[PBE+D3(BJ)] 2H-stannic sulfide, P = 3 GPa: V/N = 20.8 Å^3/atom
[DFT (r2SCAN)] P₂TeO₄F₆ in Fdd2, #43: V/N = 16.9 Å^3/atom
[HSE06+D3] EuB2O3F2 in P321: largest atomic magnetic moment = 6.84 Bohr magnetons, μ_0M_s = 1.06 T, energy by which FM order is favored over the best competing order = 0.0 meV per magnetic atom
[DFT (LDA)] MgAg in R3̄m, #166: V/N = 16.9 Å^3/atom; vs expt.: MgAg (Pm-3m): volume 18.16 Å³/atom (diffraction)
[DFT (r2SCAN)] tetragonal lanthanum oxide chloride: mass density = 5.36 g cm⁻³, ΔE vs. competing phases = -206 meV per atom, cohesion energy = 6.20 eV/atom; vs expt.: density 5.41 g/cm³ (PbFCl type, X-ray density from lattice constants, X-ray diffraction)
[r²SCAN+rVV10] InGeS in R3̄m, #166: computed EP at the smallest direct gap = 3.07 eV, computed energy of the absorption threshold above the fundamental gap = 0.16 eV
[DFT (r2SCAN)] orthorhombic PdSn: formation enthalpy = -0.51 eV/atom
[r²SCAN+U] PbMn2O3 in C2/c: formation enthalpy = -1.68 eV/atom
[DFT (PBE)] W₂AlB₄ in Immm, #71: magnetic moment = 0.00 Bohr magnetons per atom
[r²SCAN+rVV10] SrPt₂Bi₂ in P2₁/m, #11: mass density = 11.81 g cm⁻³, ΔE vs. competing phases = 25 meV per atom, cohesion energy = 4.47 eV/atom, density of states at the Fermi energy = 0.40 per eV per atom
[DFT (r2SCAN)] Bi2WO6 in Pca21: εs = 41.3; vs expt.: static permittivity 60 (russellite, 298 K)
[PBE+U] CrVO4 in I41md: largest atomic magnetic moment = 2.36 Bohr magnetons, μ_0M_s = 0.58 T, energy by which FM order is favored over the best competing order = 25 meV per magnetic atom; vs expt.: CrVO4 (Cmcm): ordered moment 2.1 μB (for Cr, 4.2 K)
[r²SCAN+rVV10] Li2BaBi2 in P4/nmm: formation enthalpy = -0.83 eV/atom
[hybrid DFT (HSE06)] Sr₂ZnWO₆ (strontium zinc tungstate) in P2₁/c, #14: computed band gap = 4.61 eV
[DFT (r2SCAN)] CaIr₃Ga₂ in P6/mmm, #191: mass density = 12.16 g cm⁻³, cohesion energy = 5.41 eV/atom, density of states at the Fermi energy = 0.60 per eV per atom
[DFT (r2SCAN)] ThIrSn in P6̄2m, #189: magnetic moment = 0.00 Bohr magnetons per atom